DFT results

Q: What does r²SCAN give for Gd2 O7 Os1 in Pmma?
A: The maximum local moment m_max is 6.86 μ_B, the magnetisation μ_0M is 0.00 T and the E(lowest non-FM order) − E(FM) is -4 meV per magnetic atom.

Q: What does r²SCANh give for Co1 Cr1 O5 P1 in C2/c?
A: The maximum local moment m_max is 2.63 μ_B, the magnetisation μ_0M is 0.00 T and the E(lowest non-FM order) − E(FM) is -21 meV per magnetic atom.

Task: estimate the r²SCAN result for Fe7 Li7 Mn2 O16 in P1.
Answer: maximum local moment m_max 3.86 μ_B and E(lowest non-FM order) − E(FM) -359 meV per magnetic atom

Task: estimate the r²SCAN result for B2 Pa1 V1 in Pnma.
Answer: maximum local moment m_max 0.63 μ_B, magnetisation μ_0M 0.00 T, Fermi-level spin polarization magnitude 0.0 % and E(lowest non-FM order) − E(FM) -6 meV per magnetic atom

Task: estimate the r²SCAN result for Al1 O4 Ru1 in P21/c.
Answer: maximum local moment m_max 1.41 μ_B, magnetisation μ_0M 0.00 T and E(lowest non-FM order) − E(FM) -166 meV per magnetic atom

Task: estimate the r²SCAN+U+rVV10 result for Cl6 Mn1 Rb2 Ti1 in C2/m (remark: the magnetic order is undecided).
Answer: maximum local moment m_max 4.42 μ_B, magnetisation μ_0M 0.00 T and E(lowest non-FM order) − E(FM) -91.9 meV per magnetic atom

Task: estimate the r²SCAN+U result for Cu2 F10 Mn3 in P-1.
Answer: maximum local moment m_max 4.20 μ_B, magnetisation μ_0M 0.80 T and E(lowest non-FM order) − E(FM) -49 meV per magnetic atom

Task: estimate the GGA-PBE result for LaCo2 in P6/mmm.
Answer: maximum local moment m_max 0.93 μ_B, magnetisation μ_0M 0.00 T, Fermi-level spin polarization magnitude 0.0 % and E(lowest non-FM order) − E(FM) -3 meV per magnetic atom

Task: estimate the r²SCAN result for Fe1 Rh2 Zr1 in Fm-3m.
Answer: maximum local moment m_max 3.40 μ_B, magnetisation μ_0M 0.76 T, Fermi-level spin polarization magnitude 65 % and E(lowest non-FM order) − E(FM) 18 meV per magnetic atom

Experiment gives NaFeO2 (R-3m) a saturation moment per atom of 1.25 μB (in a saturating field, pulsed-field magnetization to 25 T). Experiment gives NaFeO2 (β, Pna21) an ordered moment of 4.2 μB (for Fe, 290 K).
Q: What does r²SCAN+U+rVV10 give for NaFeO2 (sodium ferrite) in I-42d?
A: The maximum local moment m_max is 3.70 μ_B, the magnetisation μ_0M is 0.00 T and the E(lowest non-FM order) − E(FM) is -279.5 meV per magnetic atom.

Task: estimate the r²SCAN result for Hf2 N4 Sc1 U1 in R3m (remark: the magnetic order is undecided).
Answer: maximum local moment m_max 1.58 μ_B, magnetisation μ_0M 0.25 T, Fermi-level spin polarization magnitude 3 % and E(lowest non-FM order) − E(FM) 2 meV per magnetic atom

Q: What does r²SCAN give for VCl2 (vanadous chloride) in Pbcn?
A: The maximum local moment m_max is 2.45 μ_B, the magnetisation μ_0M is 0.00 T and the E(lowest non-FM order) − E(FM) is -11.9 meV per magnetic atom.

Task: estimate the r²SCAN result for Na2CoP2O7 in P42/mnm.
Answer: maximum local moment m_max 2.46 μ_B, magnetisation μ_0M 0.00 T and E(lowest non-FM order) − E(FM) -9 meV per magnetic atom

Task: estimate the r²SCAN+U result for F6 Mn1 Pd1 in Fm-3m.
Answer: maximum local moment m_max 2.81 μ_B, magnetisation μ_0M 0.48 T and E(lowest non-FM order) − E(FM) 64.8 meV per magnetic atom

Task: estimate the r²SCAN result for As1 Mn1 Nb1 O2 in Ama2.
Answer: maximum local moment m_max 3.75 μ_B, magnetisation μ_0M 0.00 T and E(lowest non-FM order) − E(FM) -488 meV per magnetic atom

Q: What does r²SCAN+U+rVV10 give for Cl6 Cs2 V1 in I4/mmm (remark: the magnetic order is undecided)?
A: The maximum local moment m_max is 0.97 μ_B, the magnetisation μ_0M is 0.05 T and the E(lowest non-FM order) − E(FM) is 0.0 meV per magnetic atom.

Task: estimate the r²SCAN+rVV10 result for Cl6 Tc1 V1 in P31m.
Answer: maximum local moment m_max 1.99 μ_B, magnetisation μ_0M 0.00 T and E(lowest non-FM order) − E(FM) -88 meV per magnetic atom

Task: estimate the r²SCAN result for Mo1 P4 V3 in P-6m2.
Answer: maximum local moment m_max 0.84 μ_B, magnetisation μ_0M 0.00 T, Fermi-level spin polarization magnitude 0.0 % and E(lowest non-FM order) − E(FM) -5 meV per magnetic atom

Q: What does r²SCAN give for Br2 Cl6 Ru1 in P-1 (remark: the magnetic order is undecided)?
A: The maximum local moment m_max is 1.18 μ_B, the magnetisation μ_0M is 0.00 T and the E(lowest non-FM order) − E(FM) is -1 meV per magnetic atom.

Q: What does r²SCAN+U give for Co2MnWO6 in R3?
A: The maximum local moment m_max is 4.15 μ_B and the E(lowest non-FM order) − E(FM) is -15.6 meV per magnetic atom.

Q: What does r²SCAN give for Eu2 Ir2 Si1 in C2/c?
A: The maximum local moment m_max is 6.73 μ_B, the magnetisation μ_0M is 1.53 T, the Fermi-level spin polarization magnitude is 55 % and the E(lowest non-FM order) − E(FM) is 8 meV per magnetic atom.

Task: estimate the r²SCAN result for As2 Ba1 Mn1 in Imm2.
Answer: maximum local moment m_max 3.96 μ_B, magnetisation μ_0M 0.00 T and E(lowest non-FM order) − E(FM) -446 meV per magnetic atom

Task: estimate the r²SCAN+D3 result for V2N in Pmmn.
Answer: maximum local moment m_max 0.51 μ_B, magnetisation μ_0M 0.00 T, Fermi-level spin polarization magnitude 0.0 % and E(lowest non-FM order) − E(FM) -8 meV per magnetic atom

Q: What does r²SCAN give for Be1 Ni6 V1 in P4/mmm?
A: The maximum local moment m_max is 0.35 μ_B, the magnetisation μ_0M is 0.09 T and the Fermi-level spin polarization magnitude is 75 %.